wurtzite CdS (space group P63mc, hexagonal); PBEsol on HSE06 bands+SOC; mobility of holes parallel to the basal plane at T = 300 K 25.85 cm²/Vs; hole mobility along the c axis at 300 K 19.55 cm²/Vs; μ_p (∥ strained plane, avg., 300 K) 25.85 cm²/Vs; μ_h,⊥ (⊥ to strained plane, T = 300 K) 19.55 cm²/Vs; vs observed: hole mobility = 15 cm²/(V s) (in the basal plane, 295 K, drift mobility, time of flight), hole mobility = 50 cm²/(V s) (wurtzite, 300 K), hole mobility = 50 cm²/(V s) (hexagonal, 300 K, highest reported)